DFT results

According to PBEsol, CsKBr2 (space group R-3m) has a calculated smallest direct gap of 4.264 eV.
According to r2SCAN with HSE06 band edges, Cl at the O position (Cl_O) in SrAl2O4 (space group P2_1) (2a site at x = 0.34, y = 0.5, z = 0.33, growth conditions giving the lowest defect formation energy) has a formation energy with Fermi level at valence band top (charge +1) of -1.80 eV, a formation energy with Fermi level at valence band top (charge 0) of 3.85 eV and a formation energy with Fermi level at valence band top (charge -1) of 8.32 eV.
At the PBEsol level, Na2TlPBr6 (space group R-3) shows a lowest optical phonon at the zone centre (negative if imaginary) of 32.20 cm⁻¹, a mean electronic relative permittivity of 4.689 and a long-wavelength refractive index (mean over directions) of 2.165.
Measurements on CuZn (Pm-3m) find a bulk modulus of 116.1 GPa (298 K, adiabatic, from single-crystal elastic constants, ultrasonic). According to r²SCAN, beta-brass (CuZn) has a highest mode slope of 3.4 cm-1/GPa, a highest mode Gruneisen parameter of 2.17, a least Gruneisen parameter of modes from 50 cm-1 of 2.17 and a bulk modulus of 135 GPa.
According to r2SCAN+U, CaCo3Si4O12 (space group P1) has a Neel temperature of 17 K, a mean field temperature of 31 K, a Curie Weiss temperature of 19 K, a magnon bandwidth of 9.1 meV, a fastest magnon speed of 0.73 km/s and a slowest magnon speed of 0.59 km/s.
According to r2SCAN+rVV10, C8H4N2 (space group P2_1/c) has a hole mass (at 13° from the normal to the bc plane) of 1.4 m_e, a hole mass (along b) of 2.7 m_e and a hole mass (at 13° from c) of 4.4 m_e.
According to HSE06, Tl2Nb6VCl18 (space group R-3) has an electronic permittivity of 5.05, a refractive index of 2.25, a birefringence of 0.050, a reflectance below the gap of 0.148 and an electronic polarisability of 85.0 Å³ per formula unit.
According to HSE06+D3, C18Br2F10N2S2 (space group P2_1/c) has a lattice constant a of 9.951 Å, a lattice constant b of 16.38 Å, a lattice constant c of 6.252 Å, a density of 2.193 g/cm³, a mean distance to the nearest neighbour of 1.389 Å and a β of the conventional cell of 101.9 °.
Experimentally, LuNiSb (F-43m) has a volume of 20.04 Å³/atom (diffraction). According to r²SCAN, half-Heusler LuNiSb (space group F-43m) has a volume of 20.2 Å³ per atom.
According to HSE06, AgMgF6 (space group P-1) has a calculated band gap of 2.10 eV.
At the PBEsol level, Ti2InN (space group R3m) shows a lowest optical phonon at the zone centre (negative if imaginary) of 96.14 cm⁻¹.
According to r2SCAN+rVV10, Cu2MoSe4 (space group I-42m) has a mean phonon frequency (Cu) of 152 cm-1, a mean phonon frequency (Mo) of 241 cm-1 and a mean phonon frequency (Se) of 158 cm-1.
According to r2SCAN+rVV10, Tl2TmYSe4 (space group P2/m) has an electron density of states mass of 1.6 m_e, an effective density of conduction states at 300 K of 5.2e+19 per cm³, a distance to the next conduction band of 0.01 eV, a hole mass of 0.28 m_e, a hole density of states mass of 0.31 m_e and an effective density of valence states at 300 K of 4.4e+18 per cm³.
At the r2SCAN+rVV10 level, YPSe3S (space group P-1) shows a bulk over shear modulus of 1.84, a longitudinal sound speed of 3.12 km/s, a transverse sound speed of 1.75 km/s, a mean sound speed of 1.95 km/s, a Debye temperature of 196 K and a minimum lattice thermal conductivity of 0.42 W/(m K).
According to r2SCAN+SOC, Mn3Si (space group I4/mmm) has a magnetic anisotropy constant of 1.48 MJ/m³, a magnetic anisotropy energy of 0.15 meV per magnetic atom, a magnetic hardness parameter of 5.22, a bound on the energy product of 14 kJ/m³ and a spin magnetisation of 0.26 T.
According to r2SCAN+rVV10 with HSE06 band edges, a S self-interstitial (S_i) in emplectite BiCuS2 (at the defect's most favorable μ limit) has a formation energy with Fermi level at valence band top (charge +2) of 2.87 eV, a formation energy with Fermi level at valence band top (charge +1) of 2.05 eV, a formation energy with Fermi level at valence band top (charge 0) of 2.02 eV, a formation energy with Fermi level at valence band top (charge -1) of 3.54 eV and a formation energy with Fermi level at valence band top (charge -2) of 4.44 eV.
At the r2SCAN+rVV10 level, Cs4La3NpS8 (space group R-3m) shows a hole mass (in the ab plane) of 2.8 m_e and a hole mass (along c) of 33 m_e.
At the r²SCAN level, WRuB4 (space group P-6m2) shows a formation energy of -0.31 eV per atom.
At the PBEsol level, CaV2Ga4 (space group I4/mmm) shows an elastic constant C33 of 207.4 GPa, an elastic constant C44 of 82.34 GPa, a Poisson's ratio (Hill average) of 0.221, a longitudinal speed of sound in a polycrystal of 5.837 km/s, a transverse speed of sound in a polycrystal of 3.491 km/s and an elastic Debye temperature of 457.4 K.
According to r2SCAN+rVV10, C20H8S2 (space group P2_1/c) has a nearest neighbours (C–H) of 1.08 Å, a nearest neighbours (C–C) of 1.38 Å and a nearest neighbours (C–S) of 1.77 Å.
At the r²SCAN level, La3Ga4Ge4 (space group P2/m) shows a states at the Fermi level per eV per atom of its element (La 5d) of 0.23, a states at the Fermi level per eV per atom of its element (La 4f) of 0.056, a states at the Fermi level per eV per atom of its element (Ga 4s) of 0.015, a states at the Fermi level per eV per atom of its element (Ga 4p) of 0.066, a states at the Fermi level per eV per atom of its element (Ge 4s) of 0.007 and a states at the Fermi level per eV per atom of its element (Ge 4p) of 0.079.
According to r²SCAN, a TiCu/β-Ga2O3(100) Schottky junction has an interface energy of -2.15 J/m².
At the LDA level, YGaAl3N5 (space group Imm2) ((100) in-plane biaxial strain of +0.5%) shows a calculated smallest direct gap of 2.095 eV.
According to r²SCAN, ErPdIn (space group P-62m) has a permittivity at 633 nm (ε2) of 15.
At the HSE06 level, AgGa3As2Se2 (space group P-4m2) ((110) in-plane biaxial strain of +1.2%) shows a lowest optical phonon at the zone centre (negative if imaginary) of 36.53 cm⁻¹.
At the HSE12s level, Sc2S2Se(100) (space group Immm) (thickness t = 3.7 Å) shows a surface electron affinity of 3.80 eV.
At the r²SCAN level, Zr6RhZn5 (space group Immm) shows an electrons per atom (filled shells, Zr 4d) of 3.4, a band centre from the Fermi level (filled shells, Zr 4d) of -2.05 eV, an electrons per atom (filled shells, Rh 4d) of 8.3, a band centre from the Fermi level (filled shells, Rh 4d) of -3.24 eV, an electrons per atom (filled shells, Zn 3d) of 9.9 and a band centre from the Fermi level (filled shells, Zn 3d) of -7.52 eV.
According to r2SCAN+rVV10, C15H17NO4 (space group P-1) has an energy above hull of 139 meV/atom, a cohesive energy of 4.94 eV/atom and a density of 1.45 g/cm³.
At the r²SCAN level, NiPtBi3 (space group P2_1/m) (under uniaxial strain of +1.5% in the [001] direction) shows a volume of 23.6 Å³ per atom.
At the r²SCAN level, Ag4CuF6 (space group P4/mnc) shows an electron density of states mass of 0.34 m_e, an effective density of conduction states at 300 K of 5.1e+18 per cm³, a distance to the next conduction band of its spin of 0.45 eV, a distance to the conduction bottom of the other spin of 0.19 eV, a hole density of states mass of 28 m_e and an effective density of valence states at 300 K of 3.8e+21 per cm³.
At the r²SCAN level, Sc5HfN5(20-1) (space group C2/m) shows a surface energy of 1.48 J/m².
At the r²SCAN level, CuMg2GaS4 (space group I-42m) shows an electron density of states mass of 0.25 m_e, an effective density of conduction states at 300 K of 3.1e+18 per cm³, a distance to the next conduction band of 0.66 eV, a hole mass of 3.7 m_e, a hole density of states mass of 4.4 m_e and an effective density of valence states at 300 K of 2.3e+20 per cm³.